Computed values

r²SCAN gives Gd₃Mg₃HgGa₂ (P6̄2m) an E_above_hull of 0.0 meV/atom, an atomisation energy per atom of 3.13 eV atom⁻¹, a density of states at the Fermi energy of 0.37 per eV per atom, a γ_band of 7.83 mJ/(mol K²), a theoretical density of 6.95 g/cm^3 and an E_form (SOC) of -0.553 eV atom⁻¹.

r2SCAN, harmonic gives CaSn2O5 (Pbam) a r2SCAN ratio of the top to the bottom of the first phonon gap (1 if gapless) of 1, a phonon zero-point energy computed with the r2SCAN functional of 65.3 meV/atom and a r²SCAN-calculated S_vib at 298 K of 160.8 J/(mol K).

r2SCAN, harmonic gives ZnBeSi₂N₄ (Pc) a r2SCAN ratio of the top to the bottom of the first phonon gap (1 if gapless) of 1.18, a phonon zero-point energy computed with the r2SCAN functional of 103.9 meV/atom and a r²SCAN-calculated S_vib at 298 K of 82.4 J/(mol K).

r²SCAN gives YAg₂Sn₂ (P4/nmm) an E_above_hull of 112 meV/atom, an atomisation energy per atom of 3.56 eV atom⁻¹, a density of states at the Fermi energy of 0.30 per eV per atom, a γ_band of 3.55 mJ/(mol K²), a theoretical density of 7.63 g/cm^3 and an E_form (SOC) of -0.289 eV atom⁻¹.

PBEsol+DMFT gives MnAl₅ (P6̄2m) a coefficient of the T-linear term in the electronic heat capacity of 5.820 mJ/(mol K²).

PBEsol+DMFT predicts that Pd₃TeSe₅ (P3m1) has a coefficient of the T-linear term in the electronic heat capacity of 10.674 mJ/(mol K²).

PBEsol+DMFT predicts that the Ta₃VW₂(110) surface (P4/mmm) (4.5 Å thick layer) has a coefficient of the T-linear term in the electronic heat capacity of 15.996 mJ/(mol K²).

r²SCAN gives V12CoAl3 (Pmmm) an E_above_hull of 79 meV/atom, an atomisation energy per atom of 4.64 eV atom⁻¹, a density of states at the Fermi energy of 1.15 per eV per atom, a γ_band of 43.5 mJ/(mol K²) and a theoretical density of 5.87 g/cm^3.

r2SCAN, quasi-harmonic to first order, at constant pressure, with the electrons' part, if any gives Li3Al2 (R-3m) a r2SCAN isobaric heat capacity at 300 K of 112.0 J/(mol K).

PBEsol+DMFT gives Ni₂AuCuN (P4/mmm) a coefficient of the T-linear term in the electronic heat capacity of 11.000 mJ/(mol K²).

r²SCAN gives FeSe2 (Pa-3) a vibrational entropy at 50 K of 3.0 J/(mol K), a vibrational entropy at 100 K of 17.7 J/(mol K), a vibrational entropy at 200 K of 51.9 J/(mol K), a vibrational entropy at 298 K of 77.7 J/(mol K), a vibrational entropy at 600 K of 127.5 J/(mol K) and a vibrational entropy at 1000 K of 165.0 J/(mol K). Measurements on FeSe2 (Pnnm) find a standard entropy of 86.79 J/(mol K) (298.15 K, quoted from a thermodynamic data assessment).

PBEsol+DMFT gives the V₄SiSe₈(001) surface (F4̄3m) (14.9 Å thick layer) a coefficient of the T-linear term in the electronic heat capacity of 87.37 mJ/(mol K²).

PBEsol+DMFT gives Y5NiSe4 (I4/m) (+2.4% biaxial strain in the (001) plane, other dimensions held) a coefficient of the T-linear term in the electronic heat capacity of 17.96 mJ/(mol K²).

r²SCAN predicts that neodymium oxyselenide (Nd2O2Se) (P3̄m1) has a vibrational entropy at 50 K of 11.5 J/(mol K), a vibrational entropy at 100 K of 41.5 J/(mol K), a vibrational entropy at 200 K of 97.0 J/(mol K), a vibrational entropy at 298 K of 138.0 J/(mol K), a vibrational entropy at 600 K of 219.5 J/(mol K) and a vibrational entropy at 1000 K of 281.5 J/(mol K).

r²SCAN gives MgW₄Ir₅ (P4/mmm) an E_above_hull of 17 meV/atom, an atomisation energy per atom of 7.24 eV atom⁻¹, a density of states at the Fermi energy of 0.45 per eV per atom, a γ_band of 10.5 mJ/(mol K²), a theoretical density of 19.17 g/cm^3 and an E_form (SOC) of -0.304 eV atom⁻¹.

r²SCAN gives SrHg₄F₁₂ (Im3̄) an E_above_hull of 55 meV/atom, an atomisation energy per atom of 2.70 eV atom⁻¹, a density of states at the Fermi energy of 0.32 per eV per atom, a γ_band of 12.8 mJ/(mol K²), a theoretical density of 5.83 g/cm^3 and an E_form (SOC) of -1.861 eV atom⁻¹.

r²SCAN gives Ti₂IrPtCu₂In₂ (P4̄m2) an E_above_hull of 68 meV/atom, an atomisation energy per atom of 4.82 eV atom⁻¹, a density of states at the Fermi energy of 0.64 per eV per atom, a γ_band of 12.00 mJ/(mol K²), a theoretical density of 11.14 g/cm^3 and an E_form (SOC) of -0.468 eV atom⁻¹.

r²SCAN gives Mn₂Pt₅Ga (Pbam) an E_above_hull of 0.0 meV/atom, an atomisation energy per atom of 5.37 eV atom⁻¹, a density of states at the Fermi energy of 0.36 per eV per atom, a γ_band of 6.80 mJ/(mol K²), a theoretical density of 16.14 g/cm^3 and an E_form (SOC) of -0.628 eV atom⁻¹.

r²SCAN predicts that Ta₄Nb₅ (P3̄m1) has an E_above_hull of 6 meV/atom, an atomisation energy per atom of 7.11 eV atom⁻¹, a density of states at the Fermi energy of 1.26 per eV per atom, a γ_band of 26.73 mJ/(mol K²), a theoretical density of 12.17 g/cm^3 and an E_form (SOC) of -0.003 eV atom⁻¹.

r2SCAN, harmonic gives HfZr₅N₄ (C2/m) a r2SCAN ratio of the top to the bottom of the first phonon gap (1 if gapless) of 1.67, a phonon zero-point energy computed with the r2SCAN functional of 55.0 meV/atom and a r²SCAN-calculated S_vib at 298 K of 225 J/(mol K).

r²SCAN gives HfIr₆Si₄ (P6̄m2) an E_above_hull of 23 meV/atom, an atomisation energy per atom of 6.96 eV atom⁻¹, a density of states at the Fermi energy of 0.41 per eV per atom, a γ_band of 10.7 mJ/(mol K²), a theoretical density of 15.18 g/cm^3 and an E_form (SOC) of -0.774 eV atom⁻¹.

r²SCAN predicts that Sc₄Mg₃Cu (P4/mmm) has an E_above_hull of 19 meV/atom, an atomisation energy per atom of 3.22 eV atom⁻¹, a density of states at the Fermi energy of 0.77 per eV per atom, a γ_band of 14.48 mJ/(mol K²) and a theoretical density of 3.00 g/cm^3.

PET-OMAD-S (machine-learned potential) gives RuIrGa₂ (Fm3̄m) a lowest zone-centre optic mode frequency (negative when imaginary) of 156.1 cm^-1, a coefficient of linear expansion at 300 K averaged over the three principal axes of 10.16 10⁻⁶/K, a mode-averaged Grüneisen parameter at T = 300 K of 2.266, a heat capacity at 300 K under constant pressure of 96.28 J/(mol K) and an entropy (298.15 K) of 132.76 J/(mol K).

r2SCAN+rVV10, harmonic, at constant volume gives HgCd₃S₄ (P4̄3m) a constant-volume heat capacity at 298 K (r2SCAN, harmonic approximation) of 185.6 J/(mol K).